Simulation summary

With r2SCAN+rVV10, we obtain for In₄Ge₄O₁₃F [F-43m, no. 216] a volumetric mass density of 6.88 g/cc, an E_compound − E_competing phases of 111 meV per atom, a cohesive energy (E_coh) of 4.79 eV/atom and a DOS at the Fermi level of 0.07 per eV per atom.
Calculations on Mg3NSb [Pm-3m] (at 4 GPa) with HSE06 hybrid DFT yield a theoretical band-gap energy of 1.50 eV. In experiments on Mg3NSb (Pm-3m), the smallest direct gap is 1.3 eV (film, 295 K, optical absorption onset).
Calculations on La₅Si₂Bi₂ (110) [Cmce, no. 64] (outermost layer La, subsurface Si) with r2SCAN+rVV10 yield an electron work function of 3.08 eV.
Calculations on ThRe3O3 [Cmme] with r2SCAN meta-GGA yield a formation enthalpy of -1.92 eV/atom.
Calculations on SrC2O2N2 [R3c] with r2SCAN shifted to the HSE06 gap yield a static refractive index n(0) of 1.79, an ε∞ of 3.19, a real refractive index (589 nm) of 1.82, a long-wavelength birefringence of 0.332, a Δn(589 nm) of 0.359 and a V-number of 36.
With HSE06 hybrid DFT, we obtain for MgTlO₆I [P312, no. 149] (at 16 gigapascals) a theoretical minimum direct band gap of 3.173 eV.
Calculations on Ir₅ZnAl₄ [P4/mmm, no. 123] with r2SCAN meta-GGA yield a DOS at EF of 0.13 per eV per atom.
With r2SCAN+rVV10, we obtain for Sr₂NiI₆ [C2/m, no. 12] an average Ni-site bond length (6 nearest neighbors) of 2.842 angstrom.
With r2SCAN meta-GGA, we obtain for Ti₇CuAl₄ (010) [Pm, no. 6] a specific surface energy of 1.77 J/m².
With r2SCAN+rVV10, we obtain for WSe2 [P-6m2] (at 1 GPa) a directionally averaged hole effective mass (harmonic mean) of 0.871 m_0. Measurements on WSe2 (1H monolayer, P63/mmc) find a hole mass of 0.4 m_e (monolayer, doped, scanning SET compressibility).
With the study of a defect in HSE06 (with r2SCAN's lattice and size correction), we obtain for a Fᵢ center in Zn₂GaO₂N [Cmc2₁, no. 36] an EC − ED (HSE06) of 1.35 eV, a HSE06 defect acceptor level above the VBM of 1.28 eV and a HSE06 ionization energy of the deepest defect level, measured from the nearer band edge of 1.28 eV.
With r2SCAN meta-GGA, we obtain for a Pd_Si center in BaSi₂ [P6/mmm, no. 191] (1 out of 24) (remark: doubtful) a substitution energy of -2.09 eV.
With r2SCAN meta-GGA, we obtain for Zr6Sb2As [Amm2] a Bader volume averaged over Zr sites of 18.2 Å³, a Bader volume averaged over Sb sites of 31.1 Å³ and a Bader volume averaged over As sites of 24.2 Å³.
With HISS, we obtain for K₆AsBi (11-20) [P-6m2, no. 187] (14.9 Å thick film) a theoretical band-gap energy of 0.38 eV.
With HSE06 hybrid DFT, we obtain for a N_O center in wurtzite ZnO [P6₃mc, no. 186] a no-phonon line energy for hole trapping by the defect in charge state -1 of 1.38 eV, a dFC (hole capture, initial charge state -1) of 0.62 eV, an average phonon energy for hole capture in charge state -1 of 53 meV, a lower limit on the Huang–Rhys factor for hole capture by a center of charge -1 of 11.8, a classical activation barrier to radiationless hole capture at a centre of charge -1 of 0.23 eV and a PL peak position for radiative hole capture by the -1 charge state of 0.76 eV.
Calculations on a randomly mixed alloy of Zn₀.₈₇₅Mg₀.₁₂₅SiP₂ [I-42d, no. 122] with HSE06 hybrid DFT yield a separation between the VBM and the conduction-band edge close to wave vector (0.1, 0, 1) of 2.14 eV.
With Boltzmann equation in r2SCAN+rVV10, we obtain for Hg₃SeF₄ [Cc, no. 9] a r2SCAN BTE mode-averaged phonon linewidth normalized by frequency at 300 K of 11.80 %.
With HSE06 hybrid DFT, we obtain for Zn2GeS4 [I-42m] a theoretical band-gap energy of 3.60 eV.
With r2SCAN meta-GGA, we obtain for Na₃Zn₂PtO₆ [C2/m, no. 12] an atomic volume of 10.8 Å³/atom.
Calculations on V₄GaAl [P4/mmm, no. 123] with r2SCAN meta-GGA yield a reflection dip wavelength λ_dip of 660 nm and a R at the reflectance dip of 51 %.
With r2SCAN meta-GGA, we obtain for SrAlSn₃ [C2/m, no. 12] a volume-normalised absorption cross-section of a small spherical particle in water over 400–700 nm of 11 μm²/μm³ and a volume-normalised absorption cross-section of a small spherical particle in water over 700–1350 nm of 3.4 μm²/μm³.
With r2SCAN+U, we obtain for AgNiGaF₆ [P-31c, no. 163] (T = 600 K) a v_median of heat carriers along the axis of smallest κ of 1.2 km/s and a κ-weighted median phonon lifetime for transport along the least conductive direction of 2.0 ps.
With r2SCAN meta-GGA, we obtain for filled skutterudite ThRu₄P₁₂ (T = 300 K) a κ_lat of 11 W/m·K, an isotopically pure κph of 12 W/m·K, a phonon thermal conductivity κph in grains of size 100 nm of 7.6 W/m·K, a lattice thermal diffusivity of 5.1 mm²/s, an isochoric heat capacity per unit volume of 2.25 MJ/(m³ K) and a Cv-weighted anharmonic phonon linewidth as % of frequency of 0.37.
With r2SCAN meta-GGA, we obtain for RhPt [P4/mmm] a 11 component of the elastic stiffness tensor in Voigt notation of 429 GPa, a 12 component of the elastic stiffness tensor in Voigt notation of 185 GPa, a 13 component of the elastic stiffness tensor in Voigt notation of 222 GPa, a 33 component of the elastic stiffness tensor in Voigt notation of 393 GPa, a 44 component of the elastic stiffness tensor in Voigt notation of 141 GPa and a 66 component of the elastic stiffness tensor in Voigt notation of 97.7 GPa.